Li2PtIn (F-43m) / PBEsol + SOC / energy below which phonons contribute half of the electrical resistivity at 77 K: 6.2 meV
Mn(H2PO3)(H2PO2) (Cc), (010)-oriented surface / r²SCAN+U+rVV10 / specific surface energy: 0.4 J m⁻²
melt-quenched amorphous HfO (atomic ratio Hf:O = 33.3:66.7), Ge substituting for Hf, averaged over sites / HSE06 (remark: this method missed its lab check; a learned potential made the glass) / vertical defect level above Ev, charge state -2 to -1: 1.47 eV / vertical defect level below Ec, charge state -2 to -1: 4.14 eV
Ti3Al (P63/mmc) / r²SCAN / ρa(300 K): 87 μΩ·cm / ρ (I ∥ c) at 300 K: 28 μΩ·cm; vs measured: resistivity = 210 μΩ cm, resistivity = 118 μΩ cm (295 K)
Hf3Bi2Te2 (C2/m) / r²SCAN+rVV10 / ε″ (interband, 0.5 eV): 22 / ε″ (interband, 0.75 eV): 14 / ε″ (interband, 1 eV): 14 / ε″ (interband, 1.25 eV): 14 / ε″ (interband, 1.5 eV): 13 / ε″ (interband, 2 eV): 11
BaO(100) [Fm-3m] grown on LaSF(001) [P4/nmm], lattice match 2 / r²SCAN+rVV10 with HSE06 band edges / barrier height for holes going from the film to the substrate: 1.53 eV / barrier height for electrons going from the substrate to the film: 2.41 eV
CsErCdTe3 (Cmcm), Er vacancy, growth conditions giving the lowest defect formation energy / r²SCAN+rVV10 with HSE06 band edges (remark: further charges may be stable) / formation energy with the Fermi level at midgap: 0.83 eV
C9H13N5O3 (P-1) / r²SCAN+rVV10 / effective hole mass 6° away from the [101] direction: 8.0 m₀ / effective hole mass 17° away from the [10−1] direction: 13 m₀ / hole effective mass at 2° from the normal to the ac plane: 34 m₀
NiRhAsO6 (P-31c) / r²SCAN+U / stiffness coefficient c11: 361 GPa / stiffness coefficient c12: 149 GPa / stiffness coefficient c13: 89.6 GPa / stiffness coefficient c33: 191 GPa / stiffness coefficient c44: 71.9 GPa / stiffness coefficient c15: -6.7 GPa
MoCu4 (R-3m), on the lattice of MoPd4 / r²SCAN (remark: without LO-TO splitting) / maximum zone-center phonon frequency (no LO-TO splitting): 155 1/cm
Sr2GaWO6 (P21/c) / r²SCAN+U / crystallographic density Dx: 7.16 g/cm3
Sb2XeF14 (P-1) / HSE06 / calculated Eg (direct): 4.48 eV / calculated electronic band gap Eg with SOC included: 4.49 eV / calculated Eg^dir (with SOC): 4.51 eV
Co3Pd2Cu4H5 (I4/mmm), double counting: fixed, bands: r2scan, kelvin: 600 / r²SCAN+DMFT at 600 K with a fixed double counting / minimum of the magnetic-ion character at the VBM and at the CBM (DMFT, 0 if gapless or if the gap is set by a wide band): 0.00 %
P63/mmc V2GaC(0001) on Pnma LaYO3(110) / r²SCAN+rVV10 / closest atomic contact across the interface: 2.00 Å / dipole potential step across the interface: 3.87 eV
SiS2(100) [Ibam] on CaSc2O4(100) [Pnma] / r²SCAN+rVV10 / work of separation per unit area: 0.20 J m⁻² / closest atomic contact across the interface: 2.85 Å / dipole potential step across the interface: 0.01 eV
Th2Zn (I4/mcm) / r²SCAN / volume-normalized absorption cross section of a small nanosphere in water (400–700 nm): 9.1 μm²/μm³ / volume-normalized absorption cross section of a small nanosphere in water (700–1350 nm): 2.3 μm²/μm³
Sr2MgZn5 (Cmcm) / r²SCAN / ε″ (interband, 0.5 eV): 123 / ε″ (interband, 0.75 eV): 68 / ε″ (interband, 1 eV): 42 / ε″ (interband, 1.25 eV): 26 / ε″ (interband, 1.5 eV): 17 / ε″ (interband, 2 eV): 12
BaCo12B6 (R-3m) / r²SCAN / calculated bandgap: 0.0 eV
BaSrNBr (R3m) / PET-OMAD-S (machine-learned potential) / softest optical mode frequency at q = 0 (negative if unstable): 73.78 1/cm / lattice thermal conductivity at 300 K, averaged over x, y and z: 2.283 W m⁻¹ K⁻¹ / 300 K lattice thermal conductivity (LTC) transverse to the c axis: 2.629 W m⁻¹ K⁻¹ / lattice thermal conductivity κL along c at 300 K: 1.589 W m⁻¹ K⁻¹ / average κL at 300 K (isotopically pure): 2.295 W m⁻¹ K⁻¹
C10H14CoN2O10P2 (P21/c) / r²SCAN+rVV10 / site-projected magnetic moment of Co: 2.58 μ_B
K5UBr8 (I-4) / r²SCAN+U / magnetization M: 0.2 μB/atom
Sr8Al7 (P213), (111) surface, ending in 3 Al over 3 Al and 3 Sr / r²SCAN / work function Φ: 3.3 eV
C4H7NO4 (P21) / r²SCAN+rVV10 shifted to the HSE06 gap / long-wavelength refractive index: 1.62 / electronic part of the relative permittivity (εel): 2.61 / index of refraction n for 589 nm light: 1.63 / zero-frequency electronic birefringence Δn(0): 0.172 / Δn(589 nm): 0.182 / Abbe number: 63
Pb2Pa2O7 (Cmmm) / r²SCAN / effective mass of holes in the c direction: 0.82 m₀ / hole effective mass along the a axis: 0.93 m₀ / b-axis hole mass mh,b: 1.2 m₀